Crystal & Space group & Theory & Estimated energy of Ce³⁺'s 5d-4f emission [eV] \\
\hline
SrCaBN2Cl & Pnma & an estimate of Ce³⁺'s light (PBEsol ΔSCF and a learned potential's force constants, scaled to measurement) & 2.46 \\
Cs2NaGdHF5 & Amm2 & an estimate of Ce³⁺'s light (r2SCAN+U ΔSCF and a learned potential's force constants, scaled to measurement) & 2.29 \\
Cs3CaH5 & Immm & an estimate of Ce³⁺'s light (PBEsol ΔSCF and a learned potential's force constants, scaled to measurement) & 1.85 \\
scheelite LLF & - & an estimate of Ce³⁺'s light (PBEsol ΔSCF and a learned potential's force constants, scaled to measurement) & 4.02 \\
Ba4Zr3O10 & I4/mmm & an estimate of Ce³⁺'s light (r2SCAN+U ΔSCF and a learned potential's force constants, scaled to measurement) & 3.22 \\
YAlBr6 & C2/c & an estimate of Ce³⁺'s light (PBEsol ΔSCF and a learned potential's force constants, scaled to measurement) & 3.38 \\
CaLaAlSiN4 & I-4 & an estimate of Ce³⁺'s light (PBEsol ΔSCF and a learned potential's force constants, scaled to measurement) & 2.37 \\
SrAl2S4 & C2/c & an estimate of Ce³⁺'s light (r2SCAN+U ΔSCF and a learned potential's force constants, scaled to measurement) & 2.87 \\
tetragonal barium peroxide & I4/mmm & an estimate of Ce³⁺'s light (PBEsol ΔSCF and a learned potential's force constants, scaled to measurement) & 2.73 \\